DFT results

| formula | space group | case | functional | remark | result | observed |
|---|---|---|---|---|---|---|
| Mo2B(001) on a Ni(100) substrate | - | - | r²SCAN+rVV10 | - | work of separation 6.29 J/m²; shortest distance across 2.09 Å; contact potential 0.03 eV | - |
| β-Si3N4 | - | Ti_Si-Si_N pair | r²SCAN | some electrons of Si_N–Ti_Si(-3) may be the host's own | binding energy (positive if they attract) (Si_N(-1) + Ti_Si(-2) → Si_N–Ti_Si(-3)) -0.10 eV | - |
| SrNi4Si6 | I-42m | - | r²SCAN | - | states at the Fermi level 0.34 per eV per atom | - |
| Ce(111) on Ti2N(110) | - | - | r²SCAN+rVV10 | - | work of separation 2.79 J/m²; work of adhesion (at most twice the metal's surface energy) 2.79 J/m²; contact angle 19 degrees; spacing 1.89 Å | - |
| InGeTe2(10-14) slab | R-3m | terminated by InGeTe2 over InGeTe2 | r²SCAN+rVV10 | - | surface energy 0.37 J/m² | - |
| AgMoPO4F2 | P-1 | - | r²SCAN+rVV10 | - | density 4.69 g/cm³; energy above competing phases 44 meV/atom; cohesive energy 4.99 eV/atom; states at Fermi level 0.06 per eV per atom | - |
| Cu3SbSe4 | I-42m | - | r²SCAN | - | vibrational free energy (50 K) 24 meV/atom; vibrational free energy (100 K) 18 meV/atom; vibrational free energy (200 K) -6 meV/atom; vibrational free energy (298 K) -42 meV/atom; vibrational free energy (600 K) -195 meV/atom; vibrational free energy (1000 K) -458 meV/atom | - |
| Ti3CoIr2GaAl2 | Amm2 | - | r²SCAN | - | elastic constant (C11) 286 GPa; elastic constant (C12) 114 GPa; elastic constant (C13) 110 GPa; elastic constant (C22) 315 GPa; elastic constant (C23) 161 GPa; elastic constant (C33) 308 GPa | - |
| Nb0.5Zr0.5C | Fm-3m | statistically disordered mixed crystal | r²SCAN | - | mixing energy -8.2 meV/atom; interaction parameter -0.065 eV per shared site; density 7.14 g/cm³; volume above Vegard's law -0.4 % | - |
| Ti4GeN2 | Cmcm | neutral N vacancy, N-rich | r²SCAN | - | formation energy 4.11 eV | - |
| CaAlSiO4F | C2/c | P on Si's site | r²SCAN with HSE06 band edges | - | transition level above valence band (+1/0) 6.03 eV; transition level below conduction band (+1/0) 1.24 eV | - |
| 3R-ZrCl2 | R3m | conduction electrons | r²SCAN + spin-orbit coupling | The undoped crystal's own electrons and holes change the coefficient by 10 μV/K or more up to 10¹⁹ per cm³ at 900 K, and the second set's often at heavier doping and lower temperature too. Those values hang on the gap, and on giving electrons and holes the same relaxation time. r2SCAN usually makes a gap too narrow. HSE06 gives these bands a gap of 1.36 eV | Seebeck coefficient at 300 K (doping 1e+18 per cm³) -618 μV/K; Seebeck coefficient at 300 K (doping 1e+19 per cm³) -421 μV/K; Seebeck coefficient at 300 K (doping 1e+20 per cm³) -232 μV/K; Seebeck coefficient at 300 K (doping 1e+21 per cm³) -81 μV/K | - |
| hauerite (MnS2) | Pa-3 | (100) surface | r²SCAN+rVV10 | - | surface energy 0.58 J/m² | - |
| Zn4TeSe3 | R3m | point defect Te_Zn, 3a (0, 0, 0.49) | DD-RSH-CAM | further charges may be stable | transition level above valence band (+1/0) 0.24 eV; transition level below conduction band (+1/0) 1.76 eV; transition level above valence band (0/-1) 1.40 eV; transition level below conduction band (0/-1) 0.60 eV; transition level above valence band (-1/-2) 1.65 eV; transition level below conduction band (-1/-2) 0.35 eV | - |
| Ca4MgN | Cmcm | - | r²SCAN+rVV10 | - | magnetisation 0.019 T; spin polarisation at Fermi level -47 % | - |
| Zn2Mo3O8 | P63mc | r2SCAN+U relaxed structure | B3LYP | - | calculated least direct gap 3.28 eV | smallest direct gap 1.9 eV (single crystal, photoelectrochemical photocurrent spectrum) |
| Sn3Si7 | I-4m2 | -1% (001) biaxial strain | GFN1-xTB (tight binding) | without LO-TO splitting | highest zone-center phonon 443 cm⁻¹ | - |
| Ca7Ni4Si13 | P4/m | - | r²SCAN | - | states at the Fermi level per eV per atom of its element (Ca 3d) 0.27; states at the Fermi level per eV per atom of its element (Ni 3d) 0.39; states at the Fermi level per eV per atom of its element (Si 3p) 0.30 | - |
| Al2BAs3 | Imm2 | -0.5% (100) biaxial strain | HSE03 | - | calculated band gap 1.25 eV | - |
| ScRhIrSi2 | I-4m2 | - | r²SCAN | - | resistivity rise at 300 K 0.38 % per K; resistivity at 77 K 2.8 μΩ cm; resistivity of 8nm wire along best of three axes at 300 K 23 μΩ cm; current weighted mean free path at 300 K 8.5 nm; Drude lifetime at 300 K 12 fs; electronic thermal conductivity by Wiedemann Franz at 300 K 37 W/(m K) | - |
| Sr4Sb2O9 | P21/c | - | HSE06 | - | calculated band gap 3.77 eV | - |
| VP2O7 | P21 | - | r²SCAN+U | - | shear modulus 42 GPa; Young's modulus 105 GPa | - |
| Sc8SiTe4Se3 | R-3m | - | r²SCAN | - | plasma frequency 2.93 eV; rms Fermi velocity 3.92 ×10⁵ m/s; resistivity times mean free path 24.0 ×10⁻¹⁶ Ω m²; lowest plasma frequency 2.13 eV; highest plasma frequency 3.25 eV; resistivity times mean free path along best axis 19.6 ×10⁻¹⁶ Ω m² | - |
| Ba4SrCo2N4 | P21/c | - | r²SCAN | - | shear modulus 19 GPa; Young's modulus 50 GPa | - |
| beta-RbSmMo2O8 | - | point defect Mo_Sm | r²SCAN with HSE06 band edges | 4f levels left out | transition level above valence band (+2/+1) 2.06 eV; transition level below conduction band (+2/+1) 3.05 eV; transition level above valence band (+1/0) 2.98 eV; transition level below conduction band (+1/0) 2.13 eV | - |
| Ba3Si2B6O16 | P-1 | Ba 3d core electrons, reference: barium, in space group 229 | r²SCAN | - | binding energy from the valence band top 778.19 eV; binding energy shift -2.31 eV; initial state part of the shift -4.71 eV; screening part of the shift 2.41 eV | - |
| Ca3Cr2O8 | C2/c | - | PBEsol | - | largest atomic moment 0.71 μB; magnetisation 0.15 T; size of the spin polarisation at Fermi level 100 %; lead of parallel spins over the best other order 10 meV per magnetic atom | - |
| Ir3B2(011) slab | Imma | terminated by Ir over IrB | r²SCAN | - | work function 5.08 eV | - |
| Zr2Ru3Sb2 | R3m | - | r²SCAN | - | isochoric specific heat at 298 K 0.225 J/(g K) | - |
| Sc6SnGe2Te3 | C2/m | - | r²SCAN | metallic, and in good metals electrons carry most of the heat | bulk over shear modulus 1.66; longitudinal sound speed 4.84 km/s; transverse sound speed 2.80 km/s; mean sound speed 3.11 km/s; Debye temperature 320 K; minimum lattice thermal conductivity 0.69 W/(m K) | - |
| FeB | Cmcm | - | r²SCAN | - | percent change of axes for 1 percent of volume (a) 0.37; percent change of axes for 1 percent of volume (b) 0.32; percent change of axes for 1 percent of volume (c) 0.30 | - |
| K3Pm2SmTe6 | C2/m | - | r²SCAN+rVV10 | - | electron mass (along b) 0.41 m_e; electron mass (along a) 0.41 m_e; electron mass (normal to the ab plane) 0.71 m_e | - |